First-principles data

According to PBEsol, quasi-harmonic to first order, at constant pressure, LiZn3 (P63/mmc) has an isobaric heat capacity C_p at room temperature (PBEsol) of 96.0 J/(mol K).

At the r²SCAN, harmonic level, rhombohedral NaLaO₂ (R-3m) (element: Na) shows a r2SCAN first phonon gap ω_top/ω_bottom (no gap = 1) of 1, an E_ZPE (r2SCAN) of 42.0 meV atom⁻¹, a DFT (r2SCAN) vibrational entropy at T = 298 K of 113.2 J/(mol K), an average vibrational frequency of Na (r2SCAN) of 149 cm⁻¹, a sodium mean force constant ⟨F⟩ calculated with r2SCAN of 35 N/m and an RMS displacement of Na along one axis at 0 K (r2SCAN) of 0.0768 Å.

At the a learned potential, harmonic, on a structure that the potential relaxed and DFT didn't level, rock-salt AgBr (element: Ag) shows an upper-to-lower edge frequency ratio of the lowest phonon band gap (machine-learning potential, 1 if no gap) of 1, an E_ZP (ML potential) of 15.0 meV atom⁻¹, a MLIP vibrational entropy S_vib at 298 K of 102.6 J/(mol K), an average vibrational frequency of Ag from a machine-learning potential of 67 cm⁻¹ and a 1D u_rms (Ag, 298 K, ML potential) of 0.167 Å. When it is measured, the standard entropy is 107.1 J/(mol K) (bromargyrite, 298 K).

According to r²SCAN+rVV10, harmonic, at constant volume, Zr5Ti9S28 (P2/m) has a constant-volume heat capacity at 298 K (r2SCAN, harmonic approximation) of 937 J/(mol K).

According to PBEsol, harmonic, tetragonal HgTl₃Bi (I4mm) has an edge ratio ν_high/ν_low of the lowest-frequency vibrational band gap calculated with PBEsol (1 if no gap opens) of 1, a phonon zero-point energy (ZPE) with the PBEsol functional of 8.7 meV atom⁻¹ and a vibrational entropy at 298 K (PBEsol) of 322.5 J/(mol K).

According to PBEsol, harmonic, at constant volume, orthorhombic Tb₃Fe₂N₅ (Immm) has an isochoric heat capacity at T = 298 K from harmonic lattice dynamics (DFT-PBEsol) of 196 J/(mol K).

According to PBEsol, quasi-harmonic to first order, at constant pressure, tetragonal NbSiP (P4/nmm) has an isobaric heat capacity C_p at room temperature (PBEsol) of 64.5 J/(mol K).

According to DFT-PBEsol, bromellite (BeO) has a S_298.15 of 14.204 J/(mol K). In the lab, it shows a standard entropy of 3.37 cal/(mol K) (hexagonal).

According to DFT-PBEsol, Ca3TlCd2 (P-3m1) has an average linear thermal expansion coefficient at room temperature of 19.81 ppm/°C, a Grüneisen constant γ at room temperature of 1.460, a C_p at room temperature of 151.80 J/(mol K) and a S_298.15 of 275.58 J/(mol K).

At the PET-OMAD, anharmonic (SCPH), at 300 K (on a structure that the potential relaxed and DFT didn't) level, tetragonal CsAgI₂ (I-4m2) (temperature: 300) shows an equilibrium volume at room temperature (SCPH, MLIP) of 40.58 Å³ per atom and a vibrational entropy at 300 K by SCPH in a learned potential of 232.8 J/(mol K).

At the PET-OMat, harmonic, on a structure that the potential relaxed and DFT didn't level, hexagonal YCo₃Zn₂ (P6/mmm) shows an upper-to-lower edge frequency ratio of the lowest phonon band gap (machine-learning potential, 1 if no gap) of 1, an E_ZP (ML potential) of 30.4 meV atom⁻¹ and a MLIP vibrational entropy S_vib at 298 K of 204.6 J/(mol K).

According to PBEsol, harmonic, hexagonal Ta₃Nb₃BeSn₂ (P-62m) (element: Sn) has an edge ratio ν_high/ν_low of the lowest-frequency vibrational band gap calculated with PBEsol (1 if no gap opens) of 2.4, a phonon zero-point energy (ZPE) with the PBEsol functional of 37.0 meV atom⁻¹, a vibrational entropy at 298 K (PBEsol) of 286.2 J/(mol K), a phonon band centre of the Sn sublattice (DFT-PBEsol) of 150 cm⁻¹, a PBEsol average force constant of tin of 174 N/m and a one-dimensional root mean square displacement of tin atoms at 0 K (PBEsol) of 0.033 Å.

At the r²SCAN with the coupling to phonons level, tetragonal BaPtSi₃ (I4mm) shows a r2SCAN Sommerfeld coefficient of 6.00 mJ/(mol K²). In experiments on BaPtSi3 (I4mm), the Sommerfeld coefficient is 5.7 mJ/(mol K²) (BaNiSn3 type, heat capacity).

According to PBEsol, harmonic, CsCl-type PdAl has an edge ratio ν_high/ν_low of the lowest-frequency vibrational band gap calculated with PBEsol (1 if no gap opens) of 1.44, a phonon zero-point energy (ZPE) with the PBEsol functional of 33.8 meV atom⁻¹ and a vibrational entropy at 298 K (PBEsol) of 65.8 J/(mol K).

According to PBEsol, harmonic, tetragonal Ti₂TaGe₂ (P4/mbm) (element: Ge) has an edge ratio ν_high/ν_low of the lowest-frequency vibrational band gap calculated with PBEsol (1 if no gap opens) of 1, a phonon zero-point energy (ZPE) with the PBEsol functional of 38.4 meV atom⁻¹, a vibrational entropy at 298 K (PBEsol) of 140.5 J/(mol K), a phonon band centre of the Ge sublattice (DFT-PBEsol) of 209 cm⁻¹, a PBEsol average force constant of germanium of 206 N/m and a one-dimensional root mean square displacement of germanium atoms at 0 K (PBEsol) of 0.0354 Å.

At the DFT-PBEsol level, WZ InAs shows a S_298.15 of 78.82 J/(mol K). In experiments on InAs (F-43m), the standard entropy is 75.7 J/(mol K) (single crystal, 298 K).

At the PET-OMAD, anharmonic (SCPH), at 300 K (on a structure that the potential relaxed and DFT didn't) level, cubic Na₃Bi (temperature: 300) shows an equilibrium volume at room temperature (SCPH, MLIP) of 28.64 Å³ per atom and a vibrational entropy at 300 K by SCPH in a learned potential of 182.0 J/(mol K). Experimentally, Na3Bi (P63/mmc) has a standard entropy of 160 J/(mol K) (298 K).

At the PBEsol, harmonic, at constant volume level, rhombohedral KSr₃BiO₆ (R-3c) (element: Sr) shows an isochoric heat capacity at T = 298 K from harmonic lattice dynamics (DFT-PBEsol) of 238 J/(mol K).

According to DFT-PBEsol, cubic IrPd₃ (Pm-3m) has an average linear thermal expansion coefficient at room temperature of 9.064 ppm/°C, a Grüneisen constant γ at room temperature of 2.363, a C_p at room temperature of 101.00 J/(mol K) and a S_298.15 of 141.80 J/(mol K).

According to PBEsol, harmonic, tetragonal Rb₂ZrPdAs₂ (P4₂/nmc) has an edge ratio ν_high/ν_low of the lowest-frequency vibrational band gap calculated with PBEsol (1 if no gap opens) of 1.11, a phonon zero-point energy (ZPE) with the PBEsol functional of 22.6 meV atom⁻¹, a vibrational entropy at 298 K (PBEsol) of 251.4 J/(mol K) and an isochoric heat capacity at T = 298 K from harmonic lattice dynamics (DFT-PBEsol) of 144.6 J/(mol K).

At the DFT-PBEsol level, AlB2-type NbB2 (P6/mmm) shows an average linear thermal expansion coefficient at room temperature of 5.610 ppm/°C, a Grüneisen constant γ at room temperature of 1.704, a C_p at room temperature of 49.44 J/(mol K) and a S_298.15 of 39.12 J/(mol K). Experimentally, NbB2 (P6/mmm) has a linear thermal expansion coefficient of 8 10⁻⁶/K (300 to 1300 K), a heat capacity of 48 J/(mol K) (hexagonal) and a standard entropy of 37.7 J/(mol K) (298 K).

At the PET-OMAD-S (machine-learned potential) level, tetragonal ordered ZnS₀.₅Te₀.₅ (P-4m2) shows a min. optical phonon freq. at Γ (imag. as negative) of 67.22 cm⁻¹, an average linear thermal expansion coefficient at room temperature of 7.850 ppm/°C, a Grüneisen constant γ at room temperature of 0.847, a C_p at room temperature of 47.14 J/(mol K) and a S_298.15 of 71.34 J/(mol K).

According to r²SCAN, harmonic, at constant volume, orthorhombic Li₂Tl (Cmcm) has a constant-volume heat capacity at 298 K (r2SCAN, harmonic approximation) of 68.1 J/(mol K).

At the PBEsol, harmonic level, vacancy-ordered double perovskite Cs₂TeI₆ (element: Cs) shows an edge ratio ν_high/ν_low of the lowest-frequency vibrational band gap calculated with PBEsol (1 if no gap opens) of 1.61, a phonon zero-point energy (ZPE) with the PBEsol functional of 11.3 meV atom⁻¹, a vibrational entropy at 298 K (PBEsol) of 549.9 J/(mol K), a phonon band centre of the Cs sublattice (DFT-PBEsol) of 35 cm⁻¹, a PBEsol average force constant of cesium of 10 N/m and a one-dimensional root mean square displacement of cesium atoms at 0 K (PBEsol) of 0.0624 Å.

At the PET-OMAD-S (machine-learned potential) level, Li2MgZnAs2 (P-4m2) shows an average linear thermal expansion coefficient at room temperature of 18.11 ppm/°C, a Grüneisen constant γ at room temperature of 1.383, a C_p at room temperature of 138.18 J/(mol K) and a S_298.15 of 172.26 J/(mol K).

At the PET-OMAD-S (machine-learned potential) level, cubic YScCu₂ (Fm-3m) shows an average linear thermal expansion coefficient at room temperature of 13.66 ppm/°C, a Grüneisen constant γ at room temperature of 1.512, a C_p at room temperature of 98.28 J/(mol K) and a S_298.15 of 162.40 J/(mol K).

According to PBEsol, harmonic, rhombohedral CaY₂Co₂ (R-3m) (element: Ca) has an edge ratio ν_high/ν_low of the lowest-frequency vibrational band gap calculated with PBEsol (1 if no gap opens) of 1, a phonon zero-point energy (ZPE) with the PBEsol functional of 27.3 meV atom⁻¹, a vibrational entropy at 298 K (PBEsol) of 181.0 J/(mol K), a phonon band centre of the Ca sublattice (DFT-PBEsol) of 116 cm⁻¹, a PBEsol average force constant of calcium of 34 N/m and a one-dimensional root mean square displacement of calcium atoms at 0 K (PBEsol) of 0.0625 Å.

At the PBEsol, harmonic, at constant volume level, Zr2Ti2SbAs (I4mm) shows an isochoric heat capacity at T = 298 K from harmonic lattice dynamics (DFT-PBEsol) of 138.6 J/(mol K).

According to DFT-PBE, face-centered cubic Au has an average linear thermal expansion coefficient at room temperature of 18.57 ppm/°C, a Grüneisen constant γ at room temperature of 3.402, a C_p at room temperature of 26.21 J/(mol K) and a S_298.15 of 51.05 J/(mol K). In experiments on it, the linear thermal expansion coefficient is 14 10⁻⁶/K (fcc, 273 to 373 K), the Grüneisen parameter is 3.04 (fcc), the heat capacity is 25.4 J/(mol K) (fcc) and the standard entropy is 11.4 cal/(mol K) (298 K, third-law calorimetry).

According to DFT-PBEsol, akimotoite (MgSiO₃) (R-3) (under an applied pressure of 6 GPa) has a S_298.15 of 51.90 J/(mol K). In experiments on MgSiO3 (R-3) at ambient pressure, the standard entropy is 53.7 J/(mol K) (298.15 K, thermal relaxation calorimetry).

At the PET-MAD, harmonic (on a structure that the potential relaxed and DFT didn't) level, Ba2IrNbO6 (Fm-3m) shows an upper-to-lower edge frequency ratio of the lowest phonon band gap (machine-learning potential, 1 if no gap) of 1.26, an E_ZP (ML potential) of 57.5 meV atom⁻¹, a MLIP vibrational entropy S_vib at 298 K of 228 J/(mol K) and a harmonic heat capacity at 298 K by a learned potential of 202 J/(mol K).

At the DFT-PBEsol level, MgCdSe2 (R-3m) shows a min. optical phonon freq. at Γ (imag. as negative) of 69.16 cm⁻¹, an average linear thermal expansion coefficient at room temperature of 17.99 ppm/°C, a basal-plane linear expansion coefficient α_⊥ at room temperature of 18.50 ppm/°C, a linear expansion coefficient α_∥c at room temperature of 16.96 ppm/°C, a Grüneisen constant γ at room temperature of 1.973 and a C_p at room temperature of 99.16 J/(mol K).